Computed values

* SnSb (space group Cmcm), 119Sn Mössbauer spectrum: r²SCAN+rVV10 isomer shift (IS) at the Sn site relative to CaSnO₃ or SnO₂ 2.40 mm/s, Sn quadrupole splitting -0.53 mm/s, tin electric field gradient (V_zz) 6.04 ×10²¹ V/m², η_Q(Sn) 0.62
* Rh₃Ir₅ (space group I4̄m2): PET-OMAD-S (machine-learned potential) average volume per atom 13.8 Å3/atom
* rock-salt BaS: r²SCAN+rVV10 and r²SCAN frequency of the most intense IR-active phonon 152 cm⁻¹, highest infrared intensity among the vibrational modes 739 km/mol, combined IR intensity of all vibrational modes 739 km/mol, highest polar longitudinal optical phonon frequency 258 cm⁻¹ [experiment: zone-centre LO phonon = 246 cm⁻¹]
* NaV2O4 (space group C2/c): revPBE average volume per atom 12.3 Å3/atom [experiment: volume = 11.58 Å³/atom (293 K, diffraction)]
* RbBa₂Bi₃O₉ (space group P3̄m1): HSE06 calculated electronic band gap 0.00 eV
* Ni3Pt12Al (space group P4/mmm): r²SCAN modulus of the Ni atomic spin moment with SO coupling 1.01 Bohr magnetons
* RhTeCl (space group C2/m): HSE06 calculated minimum direct band gap 1.73 eV, calculated E_gap with SO coupling 1.63 eV, calculated lowest direct bandgap including spin-orbit interaction 1.69 eV [experiment: band gap = 0.7 eV (295 K, transmission EELS excitation onset)]
* Pd4Cu5Si (space group P-1): r²SCAN ⟨q_Bader⟩(Pd) -0.41 e, ⟨q_Bader⟩(Cu) 0.17 e, ⟨q_Bader⟩(Si) 0.78 e
* NaCeO(AsO₄) (space group C2/c): HSE06 calculated minimum direct band gap 4.05 eV, calculated E_gap with SO coupling 3.94 eV, calculated lowest direct bandgap including spin-orbit interaction 3.94 eV
* Y₂FeIr₄Ge₃ (space group P4̄m2): r²SCAN Fermi-level DOS including spin-orbit effects 0.52 per eV per atom
* SrAl₂GeO₆ (space group C2/c): r²SCAN Al 3p orbital occupancy per atom 0.7, centroid of the occupied Al 3p PDOS (E_VBM = 0) -2.99 eV, Ge 4s orbital occupancy per atom 0.5, centroid of the occupied Ge 4s PDOS (E_VBM = 0) -7.01 eV, Ge 4p orbital occupancy per atom 1.0, centroid of the occupied Ge 4p PDOS (E_VBM = 0) -3.83 eV
* C₂₄H₂₄MnN₆O₈S₂ (space group P1̄): r²SCAN+rVV10 shifted to the HSE06 gap calculated absorption onset energy minus bandgap 0.09 eV, energy at which direct absorption first reaches 10 per micrometre 2.55 eV, direct absorption coefficient at 589 nm 0.00 per μm, maximum theoretical PV efficiency for a 0.5-micrometer-thick absorber (direct absorption only) 10.8 %
* V₆WRu₅ (space group Cmmm): r²SCAN elastic stiffness constant C11 405 GPa, elastic stiffness constant C12 192 GPa, elastic stiffness constant C13 172 GPa, elastic stiffness constant C22 411 GPa, elastic stiffness constant C23 168 GPa, elastic stiffness constant C33 423 GPa
* BaPt2Zn2 (space group I4/mmm): r²SCAN ⟨q_Bader⟩(Ba) 1.32 e, ⟨q_Bader⟩(Pt) -1.07 e, ⟨q_Bader⟩(Zn) 0.41 e
* Zr2IrAs (space group P21/m): r²SCAN plasma energy ħω_p 3.33 eV, Fermi-surface rms average of v_F 3.79 ×10⁵ m/s, ρ_0 × λ 18.4 ×10⁻¹⁶ Ω m², lowest plasma frequency ω_p 2.86 eV, Drude plasma energy (maximum over directions) 3.87 eV, resistivity × MFP along the best axis 15.3 ×10⁻¹⁶ Ω m²
* brucite Mg(OH)₂ (space group P3̄m1): vdW-DF-cx C33 66.0 GPa, C44 27.8 GPa, C66 57.5 GPa [experiment: C33 = 46.3 GPa (brucite, trigonal, single crystal, 300 K, Brillouin scattering), C44 = 21.7 GPa (brucite, trigonal, single crystal, 300 K, Brillouin scattering)]